Simulation summary

## barium zinc bismuth arsenide (Ba₂ZnBiAs) [Cmc2₁]
r2SCAN+rVV10 results
average volume per atom: 34 A^3/atom

## ScNbCo₂Bi₂ intermetallic [Pmn2₁]
r2SCAN results
average volume per atom: 19 A^3/atom

## MnGa₂SbO₈ [Cmmm], at 5 GPa
PET-OMat-S (machine-learned potential) results
average volume per atom: 10 A^3/atom

## ZnGaSnBi₃ intermetallic [Imm2]
r2SCAN+D3(BJ) results
average volume per atom: 33 A^3/atom

## TcMn₂Os intermetallic [Pmm2], no spin
r2SCAN results
average volume per atom: 12 A^3/atom

## AlSeCl [Pmmn], at 0.5 GPa
HSE06+D3 results
average volume per atom: 21 A^3/atom

## ordered ZnSe₀.₂₅S₀.₇₅ [Amm2]
r2SCAN results
average volume per atom: 21 A^3/atom

## GaSc2N3 [Amm2]
PET-MAD-S 1.6 (machine-learned potential) results
average volume per atom: 13 A^3/atom

## lanthanum iridium selenide (La₅IrSe₄) [I4/mmm]
r2SCAN+rVV10 results
average volume per atom: 28 A^3/atom

## VRuPt₂ intermetallic [P4/mmm]
r2SCAN results
remark: doubtful
average volume per atom: 14 A^3/atom

## NbTeSe [P2₁/m]
r2SCAN+rVV10 results
average volume per atom: 25 A^3/atom

## gallium aluminum arsenide (Ga₂AlAs₃) [P3m1]
HSEsol results
average volume per atom: 22 A^3/atom

## ordered AlAs₀.₆P₀.₄ [R3m]
MACE-MPA-0 (machine-learned potential) results
average volume per atom: 22 A^3/atom

## lanthanum iridium palladium arsenide (LaIrPdAs₂) [P4/nmm]
r2SCAN results
average volume per atom: 19 A^3/atom

## Au₂Cu intermetallic [Fmmm], I4mm order
PET-MAD-S 1.6 (machine-learned potential) results
average volume per atom: 16 A^3/atom

## La4TaAs2Te [P2/m]
PBEsol results
average volume per atom: 29 A^3/atom

## magnesium zinc cobalt fluoride (Mg₂ZnCoF₈) [P1̄]
PBEsol results
average volume per atom: 11 A^3/atom

## indium gallium phosphide (InGa₆P₇) [I4̄m2], +1% biaxial strain in the (110) plane
PET-OMat-S (machine-learned potential) results
average volume per atom: 22 A^3/atom

## BaAl2PbO6 [R-3]
r2SCAN results
average volume per atom: 15 A^3/atom

## InPSb (24.4% Sb) [F4̄3m], randomly mixed alloy
r2SCAN+rVV10 results
average volume per atom: 27 A^3/atom

## Ga5Al2P3Sb4 [R3m], -3% biaxial strain in the (0001) plane
r2SCAN results
average volume per atom: 24 A^3/atom

## Ba₂ZnAl intermetallic [P4/mmm]
LAK results
average volume per atom: 37 A^3/atom

## silver cadmium germanide (Ag₆CdGe) [P4/mmm]
PBEsol results
average volume per atom: 17 A^3/atom

## ordered In₀.₇₅Al₀.₂₅As [Cm]
r2SCAN results
average volume per atom: 27 A^3/atom

## Sr₂YbSbBr₃ [P4/mmm]
r2SCAN+rVV10 results
average volume per atom: 35 A^3/atom

## gold silver antimonide (AuAg₄Sb) [P2/m]
PBEsol results
average volume per atom: 18 A^3/atom

## Sr₂TlIO₆ [R3]
r2SCAN+D3(BJ) results
average volume per atom: 17 A^3/atom

## Y₄Ru₃In intermetallic [P4/mmm]
r2SCAN results
average volume per atom: 21 A^3/atom

## NaCl-type ThS
HSE06 results
average volume per atom: 23 A^3/atom
expt.: volume = 22.80 Å³/atom (diffraction)

## titanium zirconium carbide (Ti₂ZrC₃) [Immm]
HSE06 results
average volume per atom: 11 A^3/atom

## strontium molybdenum telluride (SrMo₃Te₃) [P6₃/m]
r2SCAN+rVV10 results
average volume per atom: 25 A^3/atom

## Y₄Sb₃Se [Pmm2]
PBEsol results
average volume per atom: 28 A^3/atom